Computed values

At the HSE06 hybrid DFT level, Na$_2$PuSe$_4$U (space group P2/m) shows a theoretical minimum vertical gap between the valence and conduction bands of 0.54 eV.
At the HSE06 hybrid DFT level, HfO$_6$Sr$_2$V (space group C2/m) shows a theoretical minimum vertical gap between the valence and conduction bands of 2.41 eV and a theoretical band gap in the presence of spin-orbit coupling of 2.41 eV.
At the PBE0 level, AuI$_3$Rb (space group C2/m) (geometry: r2SCAN-rVV10) shows a theoretical minimum vertical gap between the valence and conduction bands of 1.48 eV.
At the HSE06 hybrid DFT level, BaH$_6$K$_4$ (space group Cmcm) shows a theoretical minimum vertical gap between the valence and conduction bands of 3.90 eV and a theoretical band gap in the presence of spin-orbit coupling of 3.86 eV.
At the HSE06 hybrid DFT level, SrLaFeO4 (space group I4mm) shows a theoretical minimum vertical gap between the valence and conduction bands of 3.62 eV, a density of 6.10 g/cm3 and a decomposition energy (negative if stable) of 15 meV/atom.
According to HSE06 hybrid DFT, BaYCuFeO5 (space group P4mm) has a theoretical minimum vertical gap between the valence and conduction bands of 3.32 eV.
According to HSE06 hybrid DFT, ordered Sn$_{0.1}$Ge$_{0.5}$Si$_{0.4}$ (space group I-4) has a theoretical minimum vertical gap between the valence and conduction bands of 1.77 eV, a density of 4.36 g/cm3 and a decomposition energy (negative if stable) of 36 meV/atom.
At the HSE06 hybrid DFT level, Am$_2$CaO$_9$Ra$_3$ (space group P-3m1) shows a theoretical minimum vertical gap between the valence and conduction bands of 3.00 eV.
According to HSE06 hybrid DFT, BiGeO$_6$Sb (space group P312) has a theoretical minimum vertical gap between the valence and conduction bands of 4.24 eV, a theoretical band gap in the presence of spin-orbit coupling of 3.21 eV, a density of 7.26 g/cm3 and a decomposition energy (negative if stable) of -8 meV/atom.
According to HSE06 hybrid DFT, MgGa2GeN4 (space group I-42m) has a theoretical minimum vertical gap between the valence and conduction bands of 3.43 eV and a theoretical band gap in the presence of spin-orbit coupling of 3.43 eV.
At the r2SCAN+U+rVV10 level, FeZrBr7 (space group Pc) shows a theoretical minimum vertical gap between the valence and conduction bands of 2.01 eV.
At the HSE06+D3 level, B3As2P (space group Cmc21) shows a theoretical minimum vertical gap between the valence and conduction bands of 1.74 eV, a theoretical band gap in the presence of spin-orbit coupling of 1.69 eV, a density of 4.72 g/cm3 and a decomposition energy (negative if stable) of 12 meV/atom.
At the HSE06 hybrid DFT level, LaRhS$_3$ (space group Pnma) shows a theoretical minimum vertical gap between the valence and conduction bands of 1.28 eV and a theoretical band gap in the presence of spin-orbit coupling of 1.28 eV.
According to HSE06 hybrid DFT, alpha-AlH$_4$Li has a theoretical minimum vertical gap between the valence and conduction bands of 6.05 eV.
According to HSE06 hybrid DFT, EuCd2I6 (space group R-3m) has a theoretical minimum vertical gap between the valence and conduction bands of 2.28 eV.
At the HSE06 hybrid DFT level, BaN$_2$Si (space group Cmce) shows a theoretical minimum vertical gap between the valence and conduction bands of 4.28 eV and a theoretical band gap in the presence of spin-orbit coupling of 4.12 eV. As measured, it has a band gap of 4.1 eV (powder, diffuse reflectance).
According to HSE06 hybrid DFT, AsNaZn (space group P4/nmm) has a theoretical minimum vertical gap between the valence and conduction bands of 1.22 eV.
According to r2SCAN+U+rVV10, FrTi2Br7 (space group P21/m) has a theoretical minimum vertical gap between the valence and conduction bands of 1.89 eV and a theoretical band gap in the presence of spin-orbit coupling of 1.87 eV.
At the r2SCAN+U level, Cu$_3$NiO$_4$ (space group P-1) shows a theoretical minimum vertical gap between the valence and conduction bands of 0.63 eV.
At the HSE06 hybrid DFT level, GdI$_3$O$_9$ (space group P2$_1$/c) shows a theoretical minimum vertical gap between the valence and conduction bands of 4.99 eV and a theoretical band gap in the presence of spin-orbit coupling of 4.90 eV.
At the HSE06 hybrid DFT level, Ge4SeS3 (space group P-1) shows a theoretical minimum vertical gap between the valence and conduction bands of 1.63 eV.
According to HSE06 hybrid DFT, Ag$_2$NdS$_3$Tl (space group Pnma) (remark: 4f levels left out) has a theoretical minimum vertical gap between the valence and conduction bands of 2.35 eV, a theoretical band gap in the presence of spin-orbit coupling of 2.28 eV and a theoretical minimum direct band gap with spin-orbit coupling of 2.28 eV.
At the HSE06 hybrid DFT level, Be$_4$CdTe$_5$ (space group I-4m2) shows a theoretical minimum vertical gap between the valence and conduction bands of 2.50 eV.
At the HSE06 hybrid DFT level, Cs$_2$F$_6$GaLi (space group P-3m1) shows a theoretical minimum vertical gap between the valence and conduction bands of 8.81 eV and a theoretical band gap in the presence of spin-orbit coupling of 8.81 eV.